Computed values

scheelite-type CaMoO4
functional: SCAN
C33: 129 GPa
C44: 36.9 GPa
C66: 43.5 GPa
observed: C33 126 GPa (single crystal, 293 K), C44 36.9 GPa (tetragonal 4/m, single crystal), C66 45.8 GPa (powellite, single crystal, 298 K)

BaTlO6I in P312, No. 149
functional: HSE
C33: 86.39 GPa
C44: 29.25 GPa
Poisson's ratio (Hill): 0.328
isotropic aggregate V_P: 4.396 km s⁻¹
aggregate shear-wave velocity V_S: 2.224 km s⁻¹
Debye temperature from elastic wave velocities: 290.7 K

PbAlO(BO3) in Pnma
functional: PBE0
C33: 141 GPa
C44: 87.7 GPa
C66: 61.1 GPa

Ti4SnN2O in P-6m2, No. 187
functional: GGA-PBEsol
C33: 338.8 GPa
C44: 101.6 GPa
Poisson's ratio (Hill): 0.270
isotropic aggregate V_P: 7.290 km s⁻¹
aggregate shear-wave velocity V_S: 4.095 km s⁻¹
Debye temperature from elastic wave velocities: 596.4 K

Ni6GeSi2 in P-62m, No. 189
functional: GGA-PBEsol
C33: 203.4 GPa
C44: 103.1 GPa
Poisson's ratio (Hill): 0.341
isotropic aggregate V_P: 6.154 km s⁻¹
aggregate shear-wave velocity V_S: 3.023 km s⁻¹
Debye temperature from elastic wave velocities: 454.8 K

Fe2SiO4 in Pnma, No. 62
functional: LDA
C33: 342 GPa
C44: 62.6 GPa
C66: 46.2 GPa

K2HfTaO6 in P4/mmm
functional: r²SCAN
C33: 396.9 GPa
C44: 78.64 GPa
Poisson's ratio (Hill): 0.254
isotropic aggregate V_P: 6.941 km s⁻¹
aggregate shear-wave velocity V_S: 3.984 km s⁻¹
Debye temperature from elastic wave velocities: 553.9 K

CaZn2 in Imma, No. 74
functional: PBE+D3
C33: 75.8 GPa
C44: 23.5 GPa
C66: 18.3 GPa

Ta2W3Ni in R-3m, No. 166
functional: GGA-PBEsol
C33: 424.9 GPa
C44: 56.64 GPa
direction-averaged Drude plasma frequency: 3.708 eV
Drude plasma frequency for light polarized in the basal plane: 3.895 eV
bare c-axis plasma frequency ω_p,c: 3.303 eV
direction-averaged resistivity scaling figure of merit (ρ_0λ): 10.24 10⁻¹⁶ Ω m²

Ti2SnC MAX phase
functional: PBE0
C33: 303 GPa
C44: 105 GPa
C66: 111 GPa

Ag3GaTe4 in I-42m, No. 121
functional: r²SCAN
C33: 56.04 GPa
C44: 11.00 GPa
Poisson's ratio (Hill): 0.424

IrNiSi4 in R-3m, No. 166
functional: GGA-PBEsol
C33: 271.2 GPa
C44: 48.95 GPa
direction-averaged Drude plasma frequency: 5.012 eV
Drude plasma frequency for light polarized in the basal plane: 5.146 eV
bare c-axis plasma frequency ω_p,c: 4.733 eV
direction-averaged resistivity scaling figure of merit (ρ_0λ): 16.89 10⁻¹⁶ Ω m²

Cs2AgBiCl6 double perovskite in Fm-3m
functional: PBE+D3
C33: 43.6 GPa
C44: 8.1 GPa
C66: 8.1 GPa
observed: C44 8.6 GPa (give or take 1, at 293 K, by Brillouin light scattering, on a single crystal)

UO2 in Fm-3m
functional: r2SCAN+U
C33: 379 GPa
C44: 65.4 GPa
C66: 65.4 GPa
observed: C44 64.1 GPa (single crystal, 300 K)

Nb2PtAl3 in P63/mmc, No. 194
functional: HSE
C33: 351.9 GPa
C44: 112.6 GPa
Poisson's ratio (Hill): 0.243
isotropic aggregate V_P: 6.343 km s⁻¹
aggregate shear-wave velocity V_S: 3.697 km s⁻¹
Debye temperature from elastic wave velocities: 489.8 K

Ga2AlP2As in P-3m1
functional: r²SCAN
C33: 156.7 GPa
C44: 45.04 GPa
Poisson's ratio (Hill): 0.292
isotropic aggregate V_P: 5.669 km s⁻¹
aggregate shear-wave velocity V_S: 3.072 km s⁻¹
Debye temperature from elastic wave velocities: 394.8 K